DFT results

Calculations on free carriers (electrons) in hexagonal LaO3H3 in P6_3/m, #176 with r²SCAN+SOC yield a maximum PF/τ at 300 K of 3.2 ×10¹⁰ W/(m K² s), a maximum PF/τ at 600 K of 8.4 ×10¹⁰ W/(m K² s) and a maximum PF/τ at 900 K of 14 ×10¹⁰ W/(m K² s).

With r²SCAN, we obtain for hexagonal La4CaSi3O13 in P6_3, #173 (remark: signs depend on the cell's orientation) a r33^ion of 1.05 pm/V, a r13^ion of -0.83 pm/V, a r41^ion of -0.56 pm/V and a r51^ion of 0.03 pm/V.

Calculations on orthorhombic HfGeSe3 in Pnma, #62 with r²SCAN+rVV10 yield a ⟨q_Bader⟩(Hf) of 2.08 e, a ⟨q_Bader⟩(Ge) of 0.72 e and a ⟨q_Bader⟩(Se) of -0.93 e.

Calculations on electrons in CuPSe in Pnma with r²SCAN+SOC (remark: The undoped crystal's own electrons and holes change the coefficient by 10 μV/K or more up to 10²¹ per cm³ at 300 K, up to 10²¹ at 600 K and up to 10²¹ at 900 K, and the second set's often at heavier doping and lower temperature too. Those values hang on the overlap, and on giving electrons and holes the same relaxation time. r2SCAN can close a real gap) yield a Seebeck coefficient (1e+18 cm⁻³ doping, 900 K) of -19 uV/K, a Seebeck coefficient (1e+19 cm⁻³ doping, 900 K) of -20 uV/K, a Seebeck coefficient (1e+20 cm⁻³ doping, 900 K) of -24 uV/K and a Seebeck coefficient (1e+21 cm⁻³ doping, 900 K) of -47 uV/K.

Calculations on cubic Al3Ge in Pm-3m, #221 with r²SCAN yield a ⟨q_Bader⟩(Al) of 0.40 e and a ⟨q_Bader⟩(Ge) of -1.19 e.

Calculations on orthorhombic InMg2Ca5 in Pbam, #55 with r²SCAN yield an interband part of Im ε(ω) at a photon energy of 3 eV of 3.9 and an interband part of Im ε(ω) at a photon energy of 5 eV of 3.1.

With r²SCAN, we obtain for orthorhombic GaIn5Ca6 in Cmmm, #65 a g(EF) of 0.42 per eV per atom.

Calculations on trigonal ZnRh3Ti2 in P-3m1, #164 with r²SCAN (remark: elastically unstable) yield a C11 of 279 GPa, a C12 of 182 GPa, a C13 of 144 GPa, a C33 of 322 GPa, a C44 of 17.3 GPa and a C14 of 49.2 GPa.

With revPBE, we obtain for beta-SrCN2 in R-3m, #166 an a-axis lattice constant of 4.057 Å and a cell parameter along the c axis of 15.221 Å. When it is measured, a = 3.973, c = 15.028 Å (293 K, diffraction).

With r²SCAN+U, we obtain for triclinic Ba2PuO6H in P1, #1 an energy above the hull (EAH) of 50 meV/atom and a volumetric mass density of 6.36 g/cm³.

Calculations on orthorhombic MgCaSrSbP in Cmc2_1, #36 with r²SCAN and r²SCAN+rVV10 yield a largest ωLO among the polar modes of 346 cm^-1.

Calculations on monoclinic As2P in Cm, #8 with r²SCAN+rVV10 yield a shear modulus μ of 21.2 GPa, a Young's modulus of 51.6 GPa, a lateral contraction ratio ν of 0.22, a volumetric mass density of 4.36 g/cm³, a B of 24.2 GPa and a Ranganathan–Ostoja-Starzewski anisotropy index of 3.2.

Calculations on triclinic VAuTlCl6 in P1, #1 with r²SCAN+U+rVV10 shifted to the HSE06 gap yield a computed blueshift of the absorption onset from the bandgap of 0.14 eV, a direct optical absorption onset E_onset at 10 μm⁻¹ of 1.86 eV, a direct-transition absorption coefficient α(589 nm) of 8.8 per μm and a maximum theoretical PV efficiency for a 0.5-micrometer-thick absorber (direct absorption only) of 24.4 %.

With HSE06, we obtain for In5Ga2P5As2 in R3m (at 2 GPa) a softest optical mode frequency at q = 0 (negative if unstable) of 31.35 cm^-1.

With r²SCAN, we obtain for monoclinic ordered LaSn0.5Ge0.5 in P2_1/m, #11 a bulk modulus B0 of 63 GPa.

With PET-MAD-S 1.6+D3(BJ) (machine-learned potential), we obtain for orthorhombic Zn4MgSe4Te in Imm2, #44 (remark: without LO-TO splitting) a top zone-centre optical mode of 337 cm^-1.